Simulation summary

We ran HSE06 on AlCaAsO (space group P63mc) and found that its theoretical band-gap energy is 2.9 eV. When CuNiF4 (space group Pc) is calculated with r2SCAN+U, the Vzz at the Cu nucleus is 24.3 ×10²¹ V/m², the Cu-site field-gradient asymmetry parameter is 0.74, the magnitude of the Cu quadrupole coupling constant is 129 MHz, the position of the highest-frequency peak in the copper NQR spectrum is 70.3 MHz, the Vzz at the Ni nucleus is -0.23 ×10²¹ V/m² and the Ni-site field-gradient asymmetry parameter is 0.72. When NiFeMo (space group C2/m) is calculated with r2SCAN, the plasma frequency is 4.21 eV, the r.m.s. Fermi speed is 3.46 ×10⁵ m/s, the ρ0 × λ is 10.8 ×10⁻¹⁶ Ω m², the lowest free-carrier plasma energy is 3.77 eV, the largest principal value of ωp is 4.89 eV and the ρλ product along the best axis is 8.76 ×10⁻¹⁶ Ω m². When Ti2CrO6 (space group P-421m) is calculated with r2SCAN+U (remark: the magnetic order is undecided), the maximum on-site magnetic moment is 1.87 μ_B, the volume magnetization μ0M is 0.26 T, the unsigned degree of spin polarisation at EF is 100 % and the energetic preference for ferromagnetism over the lowest-lying alternative ordering is 1 meV per magnetic atom. We ran r2SCAN on Nb3NpRb2O12 (space group R-3m) and found that its splitting of the top two valence bands is 0.02 eV. We ran optB86b-vdW on TaRh2Zn (space group P4/mmm) and found that its average DOS within approximately ±0.2 eV of the Fermi level is 0.766 states/eV per atom and its average Fermi velocity is 4.544 10⁵ m/s. We ran r2SCAN on CoFeV (space group I4mm) and found that its mean atoms-in-molecules (AIM) basin volume for V is 10.1 Å^3, its mean atoms-in-molecules (AIM) basin volume for Fe is 12.7 Å^3 and its mean atoms-in-molecules (AIM) basin volume for Co is 13.3 Å^3. When KZnCoH6 (space group P312) (on the lattice of RbZnCoH6) is calculated with HSE06+BSE, the lowest optically allowed excitonic transition energy is 2.723 eV. We ran PBEsol on Y5Zn3 (space group P63/mcm) and found that its average volume per atom is 25 A^3/atom. We ran HSE06 on GaMoSbO6 (space group P42nm) and found that its theoretical minimum direct band gap is 2.00 eV. We ran r2SCAN on Cu5Co (space group P2/m) (remark: doubtful: it includes the strain energy of another functional's geometry) and found that its enthalpy of formation is 0.1 eV per atom. When V2FeSe4 (space group Cm) is calculated with r2SCAN+SOC, the MCA constant is 0.084 MJ/m³ and the magnetocrystalline anisotropy (MCA) is 0.024 meV per magnetic atom. When V2CrKO7 (space group P2/c) is calculated with r2SCAN+U, the vibrational free energy at 50 K is 74 meV/atom, the vibrational free energy at 100 K is 73 meV/atom, the vibrational free energy at 200 K is 64 meV/atom, the vibrational free energy at 298 K is 49 meV/atom, the vibrational free energy at 600 K is -33 meV/atom and the vibrational free energy at 1000 K is -195 meV/atom. When wurtzite gallium monoarsenide (space group P63mc) ((11-20) in-plane biaxial strain of +3%) is calculated with Tersoff (force field) (remark: without LO-TO splitting), the highest Γ-point phonon frequency is 332 cm⁻¹. Experimentally, GaAs (P63mc) has a highest zone-centre phonon of 267 cm⁻¹ (nanostructure, Raman scattering at room temperature). We ran Boltzmann equation in PET-MAD, on a structure that the potential relaxed and DFT didn't on Mo2Lu5O12 (space group C2/m) (temperature: 300) and found that its coherence fraction κC/κL at room temperature (MLIP, BTE) is 7.94 %, its fraction of the scattering of heat-carrying phonons arising from four-phonon (4ph) processes at room temperature in a Boltzmann transport calculation with a machine learning interatomic potential (MLIP) is 4.3 %, its Λ50 at room temperature (phonon BTE, MLIP) is 37.9 nm, its MLIP lattice thermal conductivity in the a direction at room temperature from the phonon BTE is 4.78 W/mK, its lattice thermal conductivity along the b axis at room temperature from the Boltzmann transport equation with a machine-learning potential is 5.16 W/mK and its phonon thermal conductivity along the c axis at room temperature from the BTE with an ML potential is 3.41 W/mK. When W2Ta3 (space group C2/m) is calculated with HSE06, the average volume per atom is 17 A^3/atom. We ran HSE06 on cubic neodymia (remark: 4f levels left out) and found that its theoretical band-gap energy is 5.1 eV. In the lab, Nd2O3 (C-form, Ia-3) shows an optical gap of 4.0 eV (film, 298 K, UV absorption edge). When Pnma CaZrO3(001) on Fm-3m RbCl(110) is calculated with r2SCAN+rVV10 with HSE06 band edges, the VBM of CaZrO3 relative to RbCl is 1.08 eV and the CBM of CaZrO3 relative to RbCl is 0.42 eV. When Ga2Sc2Y3N7 (space group I4/mmm) (in the unit cell of Y3Sc2In2N7) is calculated with PBEsol, the theoretical minimum direct band gap is 0.187 eV. We ran PBEsol on a neutral C interstitial defect in Pd8MgCa3 (space group Cm) (36-atom cell, chemical potentials of the pure elements) (remark: doubtful) and found that its energy of formation is 2.0 eV. We ran r2SCAN on TiAmSr2O6 (space group P4/mmm) and found that its maximum on-site magnetic moment is 4.36 μ_B and its volume magnetization μ0M is 0.00 T. We ran r2SCAN on Ta4TiB6 (space group Cmmm) and found that its plasma frequency is 4.27 eV, its r.m.s. Fermi speed is 6.28 ×10⁵ m/s, its ρ0 × λ is 18.0 ×10⁻¹⁶ Ω m², its lowest free-carrier plasma energy is 4.07 eV, its largest principal value of ωp is 4.58 eV and its ρλ product along the best axis is 15.6 ×10⁻¹⁶ Ω m². We ran RPA@PBEsol on Cu2NiCo (space group I-4m2) (remark: doubtful: it includes the strain energy of another functional's geometry) and found that its enthalpy of formation is 0.1 eV per atom. When Pt4PdZr (space group Cmcm) is calculated with r2SCAN, the Bader partial charge averaged over Zr sites is 1.94 e, the Bader partial charge averaged over Pd sites is -0.12 e and the Bader partial charge averaged over Pt sites is -0.46 e.